{"formula": "non-crystalline 55.8ZnO·21.2In2O3·23SnO2", "xc": "r2SCAN+rVV10", "remark": "a learned potential made the glass", "mean Born effective charge of indium [e]": 3.25, "mean Born effective charge of oxygen [e]": -2.12, "mean Born effective charge of tin [e]": 3.97, "mean Born effective charge of zinc [e]": 2.16}
{"formula": "Zr2Ni2Sn", "sg": "Cmmm, orthorhombic", "xc": "r²SCAN", "σ_abs/V for a small spherical nanoparticle in water at λ = 400–700 nm [μm²/μm³]": 12, "σ_abs/V for a small spherical nanoparticle in water at λ = 700–1350 nm [μm²/μm³]": 5.7}
{"formula": "LiY2S3", "sg": "C2/m", "xc": "r²SCAN", "smallest principal value of ħω_p [eV]": 3.68, "intermediate principal plasma energy normalized to the largest": 0.98, "fraction of incident solar radiation absorbed by a flat surface [%]": 63, "daylight transmittance at a film thickness of 10 nm [%]": 91, "−ε_1/ε_2 at 633 nm": 0.00, "R at 633 nm [%]": 5}
{"formula": "CdInPSe", "sg": "R3m", "case": "holes", "xc": "r2SCAN + SOC", "remark": "The undoped crystal's own electrons and holes change the coefficient by 10 μV/K or more up to 10¹⁸ per cm³ at 900 K, and the second set's often at heavier doping and lower temperature too. Those values hang on the gap, and on giving electrons and holes the same relaxation time. r2SCAN usually makes a gap too narrow. HSE06 gives these bands a gap of 1.29 eV", "(S²σ/τ)_max at T = 300 K [×10¹⁰ W/(m K² s)]": 11, "(S²σ/τ)_max at T = 600 K [×10¹⁰ W/(m K² s)]": 35, "(S²σ/τ)_max at T = 900 K [×10¹⁰ W/(m K² s)]": 64}
{"formula": "Sc4ZrN2", "sg": "R3m", "xc": "r²SCAN", "calculated density [g/cm³]": 4.22, "crystal binding energy relative to isolated atoms [eV/atom]": 5.72, "density of states at the Fermi energy [per eV per atom]": 0.463}
{"formula": "P in place of Ge at the interface of Y3Ge5(0001) on Ge(111)", "case": "1.2×10¹⁴ per cm²", "xc": "HSE06", "remark": "the Fermi level reaches a band edge; an idealized interface; the same calculation in r2SCAN failed its lab check", "Φ_Bn [eV]": 0.04, "hole barrier height [eV]": 0.71}
{"formula": "A15 W3Si (100) surface", "sg": "Pm-3n, cubic", "xc": "r²SCAN", "surface energy σ [J/m²]": 2.90}
{"formula": "Cm InGa3N4(010) [wurtzite (11-20)] on I-42d MgGeAs2(100)", "xc": "r2SCAN+rVV10 with HSE06 band edges", "valence band step from the substrate to the film [eV]": -1.00, "conduction band step from the substrate to the film [eV]": -0.326}
{"formula": "Y6Ge3S14", "sg": "P3", "case": "neutral Ge vacancy, site 1c at 2/3 1/3 0.22, Ge-rich", "xc": "r²SCAN", "formation energy E_f [eV]": -0.67}
{"formula": "NiV11O18", "sg": "P1, triclinic", "xc": "HSE06", "site magnetic moment (max.) [μ_B]": 1.68, "μ_0M_s [T]": 0.12, "energy advantage of parallel spin alignment over the best alternative arrangement [meV per magnetic atom]": -12}
{"formula": "Sr2Rh4NiSb3", "sg": "P-4m2, tetragonal", "xc": "mBEEF", "magnetic moment per atom [Bohr magnetons per atom]": 0.11}
{"formula": "SrIrAl9", "sg": "P63/mmc, hexagonal", "xc": "r²SCAN", "Ir–Al nearest-neighbor distance [angstrom]": 2.53, "Sr–Al nearest-neighbor distance [angstrom]": 3.37}
{"formula": "MgHf2In", "sg": "P4/mmm, tetragonal", "xc": "r²SCAN", "optical reflectivity R at 450 nm [%]": 48, "optical reflectivity R at 550 nm [%]": 48, "optical reflectivity R at 633 nm [%]": 51, "optical reflectivity R at 650 nm [%]": 51}
{"formula": "BiIn2AlS6", "sg": "C2/c", "xc": "HSE06", "computed energy band gap [eV]": 2.15}
{"formula": "tetragonal YC2", "sg": "I4/mmm", "xc": "HISS", "cell volume per atom [A^3/atom]": 13.8, "expt.": "volume 13.95 Å³/atom (diffraction)"}
{"formula": "copper antimony disulfide", "sg": "C2/c, monoclinic", "xc": "r2SCAN+rVV10", "magnetic moment per atom [Bohr magnetons per atom]": 0.00}
{"formula": "molybdenum mononitride", "sg": "P63/mmc, hexagonal", "case": "Va_N^{0}, at the N-rich extreme", "xc": "r²SCAN", "formation energy E_f [eV]": 1.35}
{"formula": "Cu3AlO6", "sg": "Ia-3, cubic", "xc": "r²SCAN", "magnetic moment per atom [Bohr magnetons per atom]": 0.00}
{"formula": "CaGa3Ge", "sg": "Cm", "xc": "r²SCAN", "electric field gradient V_zz at Ca [×10²¹ V/m²]": 1.69, "η_Q(Ca)": 0.53, "magnitude of e²qQ/h at the Ca site [MHz]": 1.67, "highest-frequency Ca NQR line [MHz]": 0.348, "electric field gradient V_zz at Ge [×10²¹ V/m²]": 7.14, "η_Q(Ge)": 0.42}
{"formula": "Ca2Hf7O16", "sg": "R-3, rhombohedral", "case": "O_i, growth conditions giving the lowest defect formation energy", "xc": "r2SCAN with HSE06 band edges", "defect formation energy at the valence band maximum (q = +2) [eV]": 1.19, "defect formation energy at the valence band maximum (q = +1) [eV]": 1.48, "defect formation energy at the valence band maximum (q = 0) [eV]": 2.30, "defect formation energy at the valence band maximum (q = -1) [eV]": 4.76, "defect formation energy at the valence band maximum (q = -2) [eV]": 5.66}
{"formula": "indium sulfide", "sg": "Cmc21, orthorhombic", "xc": "r2SCAN and r2SCAN+rVV10", "maximum Pockels coefficient r_max [pm/V]": 2.66, "maximum n³r [pm/V]": 33.2, "highest n³r normalized by the relative permittivity in the field direction [pm/V]": 2.49}
{"formula": "La3RhCu2In3", "sg": "P-62m", "xc": "r²SCAN", "mean interband ε″ (800–2500 nm)": 34}
{"formula": "NaGdCu2F8", "sg": "I422", "xc": "r²SCAN", "electron band mass [m0]": 3.70}
{"formula": "CsRuP4O12", "sg": "P21, monoclinic", "xc": "r²SCAN", "cell volume per atom [A^3/atom]": 14.4}